First-principles data

cubic CsPbI$_3$ | r2SCAN | electronic permittivity: 5.39
Ca1 O3 Sc5 (P$\bar{3}$m1, No. 164) | r2SCAN | largest atomic moment: 0.34 μB | magnetisation: 0.00 T | size of the spin polarisation at Fermi level: 0.0 % | lead of parallel spins over the best other order: -4 meV per magnetic atom
KBe2Zn2P3 (R-3m) | r2SCAN | volume: 18.1 Å³/atom
(010) Al1 B3 Ga2 N6 surface (Cm, No. 8), thickness t = 12.9 Å | r2SCAN (remark: doubtful: the cells may differ in a second way, such as a distortion that only some of them made, so their differences needn't come from the stated change) | surface ionization energy: 4.97 eV
Al2 Ga1 N4 Sc1 (P4mm, No. 99) | r2SCAN (remark: doubtful) | electron effective mass: 0.28 m_e
C4 Cu1 Sc3 (Immm, No. 71) | r2SCAN | volume: 11.5 Å³/atom
Cl3 Co1 Cs1 (P6$_3$/mmc, No. 194) | r2SCAN+U+rVV10 | largest atomic moment: 2.67 μB | magnetisation: 0.00 T | lead of parallel spins over the best other order: -8 meV per magnetic atom [measured: ordered moment = 3.11 μB (single crystal, for Co, neutron diffraction)]
Li3Ni2Cu3 (P-62m) | r2SCAN | volume: 12.5 Å³/atom
Cs2AgBiCl6 double perovskite (Fm-3m) | PBEsol | static dielectric constant: 13.1
Cl1 Cu1 Hg1 Se1 (Pbam, No. 55) | PBE | formation energy: -0.37 eV/atom
Te2 W1 (R3m, No. 160) | LDA (VWN) | computed smallest direct gap: 1.074 eV
RbLaTe4 (P4/nbm) | r2SCAN+rVV10 | density: 5.46 g/cm³ | energy above competing phases: -4 meV/atom | cohesive energy: 3.71 eV/atom
As1 Li1 (P2$_1$/c, No. 14) | r2SCAN | volume: 18.1 Å³/atom [measured: volume = 18.01 Å³/atom (diffraction)]
Ba2 N2 Zn1 (I4/mmm, No. 139) | PBEsol | electron effective mass: 0.88 m_e
Ga3 Ta1 (I4/mmm, No. 139), (001)-plane biaxial strain: +1.2% | r2SCAN (remark: doubtful) | mean Fermi velocity: 3.746 10⁵ m/s | Drude plasma energy (mean over directions): 2.383 eV | Drude plasma energy (in the basal plane): 2.418 eV | Drude plasma energy (along c): 2.312 eV | resistivity times mean free path, ρλ (mean over directions): 45.46 10⁻¹⁶ Ω m² | resistivity times mean free path, ρλ (in the basal plane): 49.91 10⁻¹⁶ Ω m²
Fe2 O3 (C2/m, No. 12) | PBE | computed least direct gap: 0.56 eV [measured: Fe2 O3 (corundum, R-3c): smallest direct gap = 2.58 eV (photoelectrochemical spectral response)]
Al2 As4 Ge1 Mg1 (I$\bar{4}$, No. 82) | r2SCAN+rVV10 with independent particles and HSE06's gap, at long wavelengths | long-wave birefringence by independent particles: 0.032 | long-wave refractive index by independent particles: 3.02
α-Pt$_2$Si, [100], [001] shear strain component = +1.12% | r2SCAN | computed band gap: 0.00 eV
Fe2 O10 Sr7 (R$\bar{3}$m, No. 166) | r2SCAN | magnetic moment: 0.00 μB/atom
Ge1 H1 K1 Sn1 (P3m1, No. 156) | r2SCAN with independent particles and r2SCAN's gap | electronic permittivity by independent particles: 10.37 | spread of the onset of absorption between polarisations: 1.21 eV
MnTiO2Br2 (Pmm2), +2% biaxial strain in the (001) plane, other dimensions held | vdW-DF | largest spin moment on one atom: 4.464 μB
Al3 Cu2 Ir1 (P4/mmm, No. 123) | PET-OMAD-S (machine-learned potential) | shear modulus (Hill average): 50.23 GPa | Young's modulus (Hill average): 135.7 GPa | elastic constant C11: 170.7 GPa | elastic constant C12: 144.2 GPa | elastic constant C13: 132.8 GPa | elastic constant C33: 202.1 GPa
Li8 O1 Te3 (Pm$\bar{3}$m, No. 221) | PBEsol | computed band gap: 1.42 eV
Cl4 N1 V1 (P$\bar{1}$, No. 2) | the Bethe-Salpeter equation (on r2SCAN's bands) | height of the lowest singlet exciton above the lowest triplet: 253.5 meV | binding energy of the lowest singlet exciton by the Bethe-Salpeter equation: 1.649 eV | height of the first bright exciton above the lowest singlet: 1109 meV
C2 Hf2 N1 Nb1 (P3m1, No. 156) | r2SCAN | lowest optical phonon at the zone centre (negative if imaginary): 102.3 cm⁻¹
Cl1 F3 Ge1 (R3m, No. 160) | DD-r2SCANH with spin-orbit coupling | computed band gap: 9.94 eV
Mo2 Ta1 Ti1 (P2/m, No. 10) | optB88-vdW | volume: 16.5 Å³/atom
rhombohedral BaCeO3 (R-3c) | DD-r2SCANH with spin-orbit coupling | excess of the least direct gap over the band gap by DD-r2SCANH: 0.00 eV
S2 Se4 Sn3 (Cm, No. 8), free-standing 2D crystal, layer number N = 1 | PET-OMat-S+D3(BJ) (machine-learned potential) | cleavage energy: 0.34 J/m2
B2 Ba2 Mg1 O6 (R$\bar{3}$m, No. 166) | r2SCAN | electron effective mass: 1.00 m_e
Ru2 Ta3 W1 (P4/mmm, No. 123) | PBEsol (remark: without LO-TO splitting) | highest zone-center phonon: 203 cm-1
Co2 Gd1 Ni4 Si4 (Amm2, No. 38) | r2SCAN | largest atomic moment: 7.04 μB | magnetisation: 0.68 T | size of the spin polarisation at Fermi level: 15 % | lead of parallel spins over the best other order: 11 meV per magnetic atom